Simulation summary

LaTiGe3 (P63/mmc), (0001) surface, ending in LaGe3 over Ti by r²SCAN => WF 3.60 eV
Fe₅Rh (P4/mmm) by r²SCAN => partial DOS of Fe 3d states at EF per eV and Fe atom 0.44, partial DOS of Rh 4d states at EF per eV and Rh atom 0.16
NaBa2Cu3S5 (C2/m), on the r2SCAN structure by B3LYP => calculated Eg 1.92 eV
CaMg₅Se₆ (C2/m), (111̄) face, terminated by Se over 2 Mg by r²SCAN => specific surface energy 0.64 J/m^2
Cr₅O₁₂ (Pbcn), pH: 7 by a Pourbaix diagram (r2SCAN+U, with tabulated energies of ions and oxides) => Gibbs free energy relative to the stable Pourbaix phases at 1.23 V and pH 7 0.18 eV/atom, proportion of atoms other than O and H forming aqueous or gaseous species at 1.23 V and pH 7 100 %, V(O-containing solid products)/V(parent) at pH 7, E = 1.23 V 0.0
La₃N₈Ta₃ (Pc), (001) face by r²SCAN => specific surface energy 1.34 J/m^2
BFN₂Sr₂ (Pnma) by derived from diffusion Monte Carlo on cohesion (with LDA's fixed nodes) and from the RPA on formation and cohesion (on r2SCAN's orbitals) => amount by which the random phase approximation underestimates the cohesive energy 0.18 eV/atom
CdZn3Te4 (P-43m), Cd 3d core level, reference: cadmium, in space group 194 by r²SCAN => core-level-to-VBM binding energy difference 404.67 eV, XPS chemical shift -0.53 eV, initial-state contribution to the core-level shift -1.28 eV, final-state relaxation component of ΔBE 0.75 eV
CCuNb₃ (Cmcm) by r²SCAN => 450 nm reflectance 48 %, 550 nm reflectance 55 %, 633 nm reflectance 58 %, 650 nm reflectance 58 %
Ag4Al5 (C2/m) by r²SCAN => L* 91, redness (a*) 0.00, b* coordinate in CIELAB colour space 6, metric chroma C*ab 6
HfO₆V₂ (C2/m) by r2SCAN+U => avg. Bader charge (Hf) 2.79 e, avg. Bader charge (V) 2.17 e, avg. Bader charge (O) -1.19 e
O₂₄P₆Sb₂TiV₃ (P1) by r2SCAN+U => E_above_hull 62 meV/atom, calculated density 3.54 g/cm^3, formation energy per atom including spin-orbit coupling -2.416 eV/atom
Al₄LaZr (F4̄3m) by r²SCAN => modulus of rigidity (G) 59.4 GPa, elastic modulus 146 GPa, transverse contraction ratio 0.23, calculated density 4.66 g/cm^3, bulk modulus B 89.7 GPa, universal anisotropy index A^U 0.08
Ag₃Mg₂O₆Pt (C2/m) by r²SCAN => Ag RMS displacement per axis at 298 K 0.092 Å, Mg RMS displacement per axis at 298 K 0.077 Å, Pt RMS displacement per axis at 298 K 0.059 Å, O RMS displacement per axis at 298 K 0.077 Å
ZrOTe (P4/nmm), interstitial H by DD-RSH-CAM => ε(+/-) − Ev 0.41 eV, Ec − ε(+/-) 0.89 eV
Al₂C₃Ta (P3̄m1), biaxially strained by -2% in the (101̄0) plane by r²SCAN => lowest optical-branch frequency at the BZ center (negative for an imaginary mode) 74.24 1/cm
BaGe₂RhRu (I4̄m2) by r²SCAN => EFG tensor eigenvalue Vzz for Ba -14.9 ×10²¹ V/m², quadrupole asymmetry parameter for barium 0.00, absolute value of eQV_zz/h at the barium nucleus 85.2 MHz, maximum barium nuclear quadrupole resonance (NQR) frequency 42.6 MHz, EFG tensor eigenvalue Vzz for Ru 2.73 ×10²¹ V/m², quadrupole asymmetry parameter for ruthenium 0.00
AlAs, under 1.5 GPa by GW (G0W0 from PBE) => calculated Eg 2.00 eV; vs experimental value: AlAs (cubic, F-43m) at ambient pressure: band gap 2.16 eV (indirect)
dolomite-type C₂MgO₆Sr by GW (G0W0 from r2SCAN) => calculated Eg^dir 9.24 eV, QP weight at the VBM 0.81, quasiparticle weight at the conduction band minimum 0.84, calculated band gap including spin-orbit coupling 9.02 eV, calculated direct band gap with SOC 9.24 eV
Al₂NP (Pmn2₁) by r²SCAN => calculated Eg 0.69 eV
PdSn4S3 (Pm) by r2SCAN+rVV10 => free-carrier plasma energy without interband screening 3.38 eV, smallest principal value of unscreened ħω_p 0.90 eV, lowest bulk plasmon energy 16.33 eV, solar absorptance at zero transmittance 53 %, daylight transmittance of a 10 nm film 22 %, width of the hyperbolic frequency range 0.37 eV
AmCs₂I₆Li (Fm3̄m) by r2SCAN+rVV10 => E_f -1.55 eV/atom
GaPtTb (Pnma) by r²SCAN => calculated density 12.05 g/cm^3, energy relative to competing phases -65 meV/atom, DOS at the Fermi level 0.50 per eV per atom
Ac₂K₃S₆Sc (C2/m) by r2SCAN+rVV10 => calculated Eg 2.77 eV